Computed values

Formula & Symmetry & System & Functional & Remark & Result & lab value \\
\hline
GeSi2 & P-3m1 & Sb substituting for Ge (next to 4 Ge), 1 in 16 & hybrid DFT (HSE06) & - & calculated widest gap near the Fermi level 0.738 eV; calculated gap between filled and empty levels 0.000 eV & - \\
BiInO3 & R3c & Tl substituting for In, 1 in 8 & mTASK & - & calculated widest gap near the Fermi level 3.512 eV; calculated gap between filled and empty levels 3.512 eV & - \\
MgAgAs-type PtTiGe & - & Ti-site vanadium, site fraction 1/8 & DFT (PBEsol) & doubtful & calculated widest gap near the Fermi level 0.583 eV & - \\
Cd3BeSe4 & P-43m, No. 215 & - & hybrid DFT (HSE06) & - & calculated widest gap near the Fermi level 2.069 eV; calculated gap between filled and empty levels 2.069 eV & - \\
MnMg5S6 & C2/m, No. 12 & - & hybrid DFT (HSE06) & - & calculated widest gap near the Fermi level 3.028 eV; calculated gap between filled and empty levels 3.028 eV; largest spin moment on one atom 4.572 μB & - \\
ZnCd4Te5 & I-4, No. 82 & - & DFT (r2SCAN) & - & calculated widest gap near the Fermi level 1.255 eV; calculated gap between filled and empty levels 1.255 eV & ZnCd4Te5 (alloy, F-43m): band gap = 1.57 eV (300 K, optical transmission cut-on) \\
Cd12SrC13N26 & R-3, No. 148 & - & HISS & - & calculated widest gap near the Fermi level 4.321 eV; calculated gap between filled and empty levels 4.321 eV & - \\
ZnMgO2 & Cmmm, No. 65 & O-site Cl (Cl_{O}) (site 3 of 4), site fraction 1/12 & hybrid DFT (HSE06) & - & calculated widest gap near the Fermi level 3.032 eV; calculated gap between filled and empty levels 0.000 eV & ZnMgO2 (alloy, P63mc): band gap = 4.5 eV (film) \\
ZnCd2SSe2 & P3m1, No. 156 & neutral vacancy on the Cd sublattice (V_{Cd}) (site 2 of 4), 36-atom host supercell & DFT (LDA) & - & calculated widest gap near the Fermi level 0.563 eV; calculated gap between filled and empty levels 0.000 eV & - \\
Sc2InAl2N5 & Imm2 & - & hybrid DFT (HSE06) & - & calculated widest gap near the Fermi level 2.553 eV; calculated gap between filled and empty levels 2.553 eV & - \\
stibnite Sb2S3 & Pnma, No. 62 & Sb-site Au (Au_{Sb}) (5-fold site), site fraction 1/16 & DFT (r2SCAN) & doubtful & calculated widest gap near the Fermi level 0.577 eV & undoped Sb2S3 (Pnma): band gap = 1.7 eV (0 K) \\
benitoite-type BaSi4O9 & - & Si-site Sb (Sb_{Si}) (6-fold site), site fraction 1/8 & LAK & - & calculated widest gap near the Fermi level 2.735 eV; calculated gap between filled and empty levels 0.622 eV & - \\
Zn2Cd2Se3Te & Pm, No. 6 & - & DFT (LDA) & - & calculated widest gap near the Fermi level 0.471 eV; calculated gap between filled and empty levels 0.471 eV & - \\
SrH2PbO2Br2 & Cm, No. 8 & - & r²SCAN+rVV10 & - & calculated widest gap near the Fermi level 3.608 eV; calculated gap between filled and empty levels 3.608 eV & - \\
LuLiRb2Cl6 & Fm-3m, No. 225 & - & AM05 & - & calculated widest gap near the Fermi level 5.254 eV; calculated gap between filled and empty levels 5.254 eV & - \\
orthorhombic ZnSiN2 & - & Zn-site Ag (Ag_{Zn}), site fraction 1/8 & DSH & - & calculated widest gap near the Fermi level 2.732 eV; net spin moment of the cell 1 μB; largest spin moment on one atom 0.305 μB & - \\
Ag2ThRb2Se4 & C2/m, No. 12 & Se-site Sb (Sb_{Se}) (4-fold site), Sb doping level: 12.5% & MS0 & doubtful & calculated widest gap near the Fermi level 0.841 eV & - \\
YBaSe2F & P4/mmm, No. 123 & Y-site In (In_{Y}), site fraction 1/8 & hybrid DFT (HSE06) & - & calculated widest gap near the Fermi level 2.277 eV; calculated gap between filled and empty levels 2.277 eV & - \\
K2H6PbO6 & R-3 & P substituting for O, 1 in 24 & hybrid DFT (HSE06) & - & calculated widest gap near the Fermi level 2.212 eV; calculated gap between filled and empty levels 2.212 eV; net spin moment of the cell 1 μB & - \\
Zn5CdO6 & C2/m, No. 12 & - & hybrid DFT (HSE06) & - & calculated widest gap near the Fermi level 2.154 eV; calculated gap between filled and empty levels 2.154 eV & - \\
Zr2Ge3SiN8 & R3m, No. 160 & Si-site Sb (Sb_{Si}), site fraction 1/4 & optB86b-vdW & - & calculated widest gap near the Fermi level 0.668 eV; calculated gap between filled and empty levels 0.000 eV & - \\
Cu2MgSiSe4 & I-42m, No. 121 & Si-site Sn (Sn_{Si}), site fraction 1/4 & RS-DDH & - & calculated widest gap near the Fermi level 1.465 eV; calculated gap between filled and empty levels 1.465 eV & - \\
ZnAg2SiS4 & Pc, No. 7 & S-site Se (Se_{S}) (site 2 of 4), site fraction 1/16 & hybrid DFT (HSE06) & - & calculated widest gap near the Fermi level 2.886 eV; calculated gap between filled and empty levels 2.886 eV & undoped ZnAg2SiS4 (monoclinic, Pc): band gap = 3.28 eV (direct) \\
Cd3SSeTe & Pm, No. 6 & neutral Se-on-S antisite (Se_{S}) (site 1 of 2), 24-atom host supercell & hybrid DFT (HSE06) & - & calculated widest gap near the Fermi level 1.230 eV; calculated gap between filled and empty levels 1.230 eV & - \\
HfS3 & P21/m, No. 11 & Hf-site Rh (Rh_{Hf}), site fraction 1/8 & r²SCAN+rVV10 & - & calculated widest gap near the Fermi level 1.050 eV; calculated gap between filled and empty levels 0.000 eV & undoped HfS3 (P21/m): band gap = 1.95 eV \\
In5AgTe8 & P-42m, No. 111 & Te-site I (I_{Te}) (next to 1 Ag and 2 In), site fraction 1/16 & hybrid DFT (HSE06) & - & calculated widest gap near the Fermi level 0.931 eV; calculated gap between filled and empty levels 0.000 eV & undoped In5AgTe8 (P-42m): band gap = 1.11 eV (optical) \\
BaGeOsO6 & P312, No. 149 & - & hybrid DFT (HSE06) & doubtful & calculated widest gap near the Fermi level 1.430 eV & - \\
In3Sc5N8 & P2/m, No. 10 & - & r²SCAN+D3(BJ)-ATM & - & calculated widest gap near the Fermi level 1.272 eV; calculated gap between filled and empty levels 1.272 eV & - \\